{"compound": "Sr2Rh4SnSb3", "space_group": "P-4m2", "method": "r2SCAN", "mean Bader basin volume (Sr) [Å³]": 18.6, "mean Bader basin volume (Rh) [Å³]": 22.4, "mean Bader basin volume (Sn) [Å³]": 21.3, "mean Bader basin volume (Sb) [Å³]": 24.1}
{"compound": "Ba3Sr4O7", "space_group": "Immm", "system": "Sr vacancy, site 4i at 0 0 0.43", "method": "r²SCAN with HSE06 band edges", "remark": "further charges may be stable", "emission width at 300 K (electron capture at charge -1) [eV]": 0.51}
{"compound": "Ti7Nb3Ga3Sb3", "space_group": "P-62m", "method": "r2SCAN", "density [g/cm³]": 7.00}
{"compound": "IrGa2", "space_group": "Cmcm", "system": "holes", "method": "r²SCAN+SOC", "remark": "The undoped crystal's own electrons and holes change the coefficient by 10 μV/K or more up to 10²¹ per cm³ at 300 K, up to 10²¹ at 600 K and up to 10²¹ at 900 K, and the second set's often at heavier doping and lower temperature too. Those values hang on the overlap, and on giving electrons and holes the same relaxation time. HSE06 gives these bands no gap", "Seebeck coefficient at 600 K (doping 1e+18 per cm³) [μV/K]": 2, "Seebeck coefficient at 600 K (doping 1e+19 per cm³) [μV/K]": 2, "Seebeck coefficient at 600 K (doping 1e+20 per cm³) [μV/K]": 2, "Seebeck coefficient at 600 K (doping 1e+21 per cm³) [μV/K]": 0}
{"compound": "Gd3Ni8Al", "space_group": "P63/mmc", "method": "r2SCAN", "energy of formation [eV per atom]": -0.35}
{"compound": "K8SnP4", "space_group": "Fd-3m", "method": "r²SCAN+rVV10", "field gradient Vzz (Sn) [×10²¹ V/m²]": 0.00, "field gradient Vzz (P) [×10²¹ V/m²]": 9.88, "field gradient's asymmetry (P)": 0.00}
{"compound": "KCoHfS3", "space_group": "P21/m", "method": "HSE06", "calculated least direct gap [eV]": 1.34, "calculated band gap with spin-orbit coupling [eV]": 1.23}
{"compound": "InSbS3", "space_group": "C2/m", "system": "sheet, layer count 1", "method": "HISS", "surface ionization energy [eV]": 6.52}
{"compound": "RuSi4P4", "space_group": "P1", "method": "HSE06", "calculated band gap [eV]": 2.22, "measured": "band gap = 1.9 eV (powder, diffuse reflectance)"}
{"compound": "In3NAs2", "space_group": "P3m1", "system": "-2% biaxial strain in the (10-10) plane", "method": "PET-MAD-S 1.6 (machine-learned potential)", "lowest optical phonon at the zone centre (negative if imaginary) [cm⁻¹]": 31.98}
{"compound": "La3Ag2In2", "space_group": "C2/m", "method": "r2SCAN", "plasma frequency [eV]": 2.14, "rms Fermi velocity [×10⁵ m/s]": 3.00, "resistivity times mean free path [×10⁻¹⁶ Ω m²]": 35.9, "lowest plasma frequency [eV]": 1.75, "highest plasma frequency [eV]": 2.47, "resistivity times mean free path along best axis [×10⁻¹⁶ Ω m²]": 28.7}
{"compound": "Ba2PtIn7", "space_group": "P-4m2", "method": "r2SCAN", "states at the Fermi level per eV per atom of its element (Ba 5d)": 0.46, "states at the Fermi level per eV per atom of its element (Pt 5d)": 0.32, "states at the Fermi level per eV per atom of its element (In 5s)": 0.067, "states at the Fermi level per eV per atom of its element (In 5p)": 0.34}
{"compound": "GdTa3O9", "space_group": "C2/m", "system": "at T = 300 K", "method": "r2SCAN", "lattice thermal conductivity within one 100 nm grain (a) [W/(m K)]": 3.0, "lattice thermal conductivity within one 100 nm grain (b) [W/(m K)]": 4.3, "lattice thermal conductivity within one 100 nm grain (c) [W/(m K)]": 3.1}
{"compound": "BaCoSi2", "space_group": "Pmmn", "method": "r2SCAN", "bulk modulus [GPa]": 77}
{"compound": "Ca16PdSi7O32", "space_group": "Cm", "method": "HSE06", "calculated band gap [eV]": 2.02}
{"compound": "Sc2S", "space_group": "P-3m1", "system": "+1.2% [1-100] uniaxial strain", "method": "r2SCAN", "lowest optical phonon at the zone centre (negative if imaginary) [cm⁻¹]": 177.3}